With MACE-MPA-0+D3(BJ) (machine-learned potential), we obtain for CdI2-type vanadium(II) iodide (P-3m1) (+1.5% [1-100] uniaxial strain) a frequency of the lowest Γ-point optical mode (negative values denote imaginary frequencies) of 95.76 cm-1. With r2SCAN meta-GGA, we obtain for the N_O-Y_Al complex in alpha-aluminum(III) oxide (R-3c) (remark: N_O–Y_Al(+4) may not be converged; the host may rearrange around N_O–Y_Al(+4)) a binding energy Eb ((N_O-Y_Al)[4+] from N_O[3+] + Y_Al[1+], isolated defects minus complex) of 0.59 eV. Calculations on Ba2Se3S (P1) with r²SCAN+rVV10 shifted to the HSE06 gap yield a refractive index along c* at a wavelength of 589 nm of 2.25, a refractive index at 589 nm in a direction 21° from the a axis of 2.47 and a n(589 nm) at 6° from the b axis of 3.91. With r²SCAN+U, we obtain for CuFe2(AsO4)2(OH)2 (P-1) (evaluated at temperature T = 300 K) a v_median of heat-carrying phonons of 3.1 km/s. Calculations on Va_S[0] (next to 1 Nb and 2 V) in a sheet of VMoNbS6 (vs. pure elements, 27 atoms/cell) with DFT (PBEsol) yield a defect formation enthalpy ΔHf of 1.80 eV. Calculations on SrAuSn (Pnma) with r2SCAN meta-GGA yield a reflectance at a wavelength of 450 nm of 50 %, a reflectance at a wavelength of 550 nm of 51 %, a reflectance at a wavelength of 633 nm of 47 % and a reflectance at a wavelength of 650 nm of 46 %. Calculations on C4H8F2O6Pb2S2 (C2/c) with r²SCAN+rVV10 yield a cell volume per atom of 10.9 Å^3/atom. As measured, C4H8F2O6Pb2S2 (C2/c) has a volume of 11.09 Å³/atom (150 K, diffraction). With r2SCAN meta-GGA, we obtain for Cr4Co7Ga3 (R-3m) a shear modulus of elasticity of 101 GPa and an E-modulus of 262 GPa. With HSE06 hybrid DFT, we obtain for MnGa2Br4Cl4 (C2/m) a magnitude of the largest Mn magnetic moment within atomic spheres of 4.50 μB. With r²SCAN+rVV10 with HSE06 band edges, we obtain for Te vacancy in In2Te2Se (Cc) (site 4a at 0.15 0.28 0.9, in the growth that favours it most) (remark: further charges may be stable) a formation energy (EF = Eg/2) of 1.83 eV. With r2SCAN meta-GGA, we obtain for SrTeF6 (P212121) a ρ_calc of 4.25 g cm⁻³, an E_compound − E_competing phases of 11 meV/atom and a cohesion energy of 4.16 eV/atom. Calculations on Sc2Hf4In3N3 (C2/c) with r2SCAN meta-GGA yield a formation energy from the elements of -1.23 eV/atom.